Simulation summary

r2SCAN+rVV10 run on LiIn2PaSe4 (space group P2/m) finished: electron density of states mass = 4.7 m_e, effective density of conduction states at 300 K = 2.5e+20 per cm³, distance to the next conduction band = 0.09 eV, hole mass = 0.75 m_e, hole density of states mass = 1.3 m_e, effective density of valence states at 300 K = 3.5e+19 per cm³
r2SCAN run on Cu6WSiS8 (space group P63mc), at 600 K finished: lattice thermal conductivity = 2.5 W/(m K), isotopically pure lattice thermal conductivity = 2.5 W/(m K), lattice thermal conductivity in 100 nm grains = 1.5 W/(m K), lattice thermal diffusivity = 1.1 mm²/s, isochoric heat capacity = 2.17 MJ/(m³ K), heat capacity weighted anharmonic linewidth percent of frequency = 5.4
r2SCAN run on Ca3YS4 (space group Pmmm, No. 47) finished: calculated band gap = 0.0 eV
r2SCAN run on Mn4Pt2Cu2N (space group P4/mmm, No. 123) finished: largest atomic moment = 3.54 μB, magnetisation = 0.00 T, size of the spin polarisation at Fermi level = 0.00 %, lead of parallel spins over the best other order = -90 meV per magnetic atom
r2SCAN run on Mg4Rh2PdAu (space group R-3m, No. 166) finished: electrons per atom (filled shells, Rh 4d) = 9.0, band centre from the Fermi level (filled shells, Rh 4d) = -2.09 eV, electrons per atom (filled shells, Pd 4d) = 9.6, band centre from the Fermi level (filled shells, Pd 4d) = -3.42 eV, electrons per atom (filled shells, Au 5d) = 9.8, band centre from the Fermi level (filled shells, Au 5d) = -5.48 eV
r2SCAN+rVV10 run on Ti2AlN(0001) [P63/mmc] on NbGa3(001) [I4/mmm] finished: work of separation = 4.62 J/m², shortest distance across = 2.63 Å, contact potential = 0.225 eV
r2SCAN run on La2Rh3Sb2 (space group I213, No. 199) finished: field gradient Vzz (La) = -5.73 ×10²¹ V/m², field gradient's asymmetry (La) = 0.00, quadrupole coupling size (La) = 28.5 MHz, highest NQR line (La) = 6.11 MHz, field gradient Vzz (Rh) = -10.8 ×10²¹ V/m², field gradient's asymmetry (Rh) = 0.03
r2SCAN run on BaZrWO6 (space group P-31c), at 600 K finished: frequency below which heat is carried (50%) = 48 cm-1, frequency below which heat is carried (90%) = 222 cm-1
HSE06 run on LaYAu2Ge2 (space group Imm2, No. 44) finished: calculated band gap = 0.0 eV
r2SCAN run on Ni2SnSb (space group P-6m2, No. 187) finished: calculated band gap = 0.0 eV
r2SCAN+rVV10 run on Li2CaUTe4 (space group P2/m, No. 10) finished: states at Fermi level with spin-orbit coupling = 0.26 per eV per atom
r2SCAN run on MoPd4Pt4 (space group I4/mmm, No. 139) finished: states at the Fermi level per eV per atom of its element (Mo 4d) = 0.93, states at the Fermi level per eV per atom of its element (Pd 4d) = 0.54, states at the Fermi level per eV per atom of its element (Pt 5d) = 0.77
r2SCAN+rVV10 run on SrS2(100) [I4/mcm] on La2O3(110) [Ia-3] finished: work of separation = 0.74 J/m², shortest distance across = 2.48 Å, interface dipole = 1.93 eV
r2SCAN+rVV10 run on As4Se2S3 (space group C2/c, No. 15) (remark: elastically unstable) finished: elastic constant (C11) = 64.3 GPa, elastic constant (C12) = 1.0 GPa, elastic constant (C13) = 10.5 GPa, elastic constant (C22) = 37.0 GPa, elastic constant (C23) = 9.4 GPa, elastic constant (C33) = 35.3 GPa
r2SCAN+rVV10 with HSE06 band edges run on ordered ZnTe0.5Se0.5 (space group P-4m2, No. 115), missing Te atom finished: zero phonon line (hole capture at charge +1) = 1.21 eV, relaxation energy (hole capture at charge +1) = 1.16 eV, mean phonon energy (hole capture at charge +1) = 12 meV, lower bound on the Huang Rhys factor (hole capture at charge +1) = 94.9, classical barrier to nonradiative capture (hole capture at charge +1) = 0.00 eV
r2SCAN+rVV10 run on ThTe(110) [Pm-3m] on Pr2O3(110) [Ia-3] finished: shortest distance across = 2.17 Å, interface dipole = 1.31 eV
r2SCAN run on Ca2Cu2Al3 (space group C2/m, No. 12) finished: shear modulus = 43.3 GPa, Young's modulus = 106 GPa, Poisson ratio = 0.22, density = 3.49 g/cm³, hydrostatic bulk modulus = 62.0 GPa, universal anisotropy index = 0.53
r2SCAN run on Ba2SeO5 (space group I4mm, No. 107) (remark: elastically unstable) finished: elastic constant (C11) = 99.2 GPa, elastic constant (C12) = 39.9 GPa, elastic constant (C13) = 35.1 GPa, elastic constant (C33) = 88.2 GPa, elastic constant (C44) = 24.6 GPa, elastic constant (C66) = -7.9 GPa
r2SCAN+SOC run on Cu2GaAlSe4 (space group I-4, No. 82), holes (remark: The undoped crystal's own electrons and holes change the coefficient by 10 μV/K or more up to 10¹⁸ per cm³ at 900 K, and the second set's often at heavier doping and lower temperature too. Those values hang on the gap, and on giving electrons and holes the same relaxation time. r2SCAN usually makes a gap too narrow. HSE06 gives these bands a gap of 1.73 eV) finished: highest power factor over relaxation time (300 K) = 14 ×10¹⁰ W/(m K² s), highest power factor over relaxation time (600 K) = 41 ×10¹⁰ W/(m K² s), highest power factor over relaxation time (900 K) = 62 ×10¹⁰ W/(m K² s)
r2SCAN+rVV10 run on Na4CeAc3S8 (space group R-3m, No. 166) finished: distance to the next valence band of its spin = 1.88 eV, distance to the valence top of the other spin = 1.87 eV
r2SCAN run on Mg4In4Sn (space group I4/mmm, No. 139) finished: states at Fermi level with spin-orbit coupling = 0.37 per eV per atom
r2SCAN run on La5InSe4 (310) surface (space group I4/m, No. 87) finished: adsorption energy of H by r2SCAN = -0.28 eV
r2SCAN+rVV10 run on NaEu(C2O4)(SO3)·3H2O (01-1) surface (space group P-1, No. 2), top layer a half layer of H, then H finished: outer atoms move out from slab middle (H) = 0.03 Å
HSE06 run on Ag2Ga2GeO6 (space group C2/m, No. 12) finished: calculated least direct gap = 2.51 eV, calculated band gap with spin-orbit coupling = 2.43 eV
HSE06 run on Ba2YInSe5 (space group Cmc21, No. 36) finished: calculated band gap = 2.0 eV; vs experiment: band gap 2.31 eV (powder, diffuse reflectance)
r2SCAN run on melt-quenched amorphous Zr77Ni9P8Ta6 (remark: a learned potential made the glass) finished: harmonic heat capacity (100 K) = 0.195 J/(g K), harmonic heat capacity (150 K) = 0.235 J/(g K), harmonic heat capacity (200 K) = 0.253 J/(g K), harmonic heat capacity (250 K) = 0.262 J/(g K), harmonic heat capacity (300 K) = 0.267 J/(g K), harmonic heat capacity (400 K) = 0.273 J/(g K)
HSE06 run on ordered In0.125Ga0.875As (space group F-43m, No. 216), As interstitial finished: transition level above valence band (+1/0) = 0.88 eV, transition level below conduction band (+1/0) = 0.17 eV, transition level above valence band (0/-1) = 0.96 eV, transition level below conduction band (0/-1) = 0.09 eV
MACE-MPA-0 (machine-learned potential) run on Mg2MnPN4 (space group Fmm2, No. 42) finished: elastic Debye temperature = 679.5 K
r2SCAN run on WFe2Ni (space group P4/mmm) finished: magnetisation = 0.50 T, spin polarisation at Fermi level = -58 %
r2SCAN+rVV10 run on glassy Si0.79Al0.21O0.421N0.983 (remark: a learned potential made the glass) finished: electronic dielectric constant = 3.58, static dielectric constant = 7.70
r2SCAN run on La3HfN4 (space group Pmn21, No. 31) finished: states at Fermi level with spin-orbit coupling = 0.20 per eV per atom, cohesive energy with spin-orbit coupling = 6.17 eV/atom
r2SCAN run on SrCu2Ga (space group R-3m, No. 166) finished: mean phonon frequency (Sr) = 93 cm-1, mean phonon frequency (Cu) = 146 cm-1, mean phonon frequency (Ga) = 144 cm-1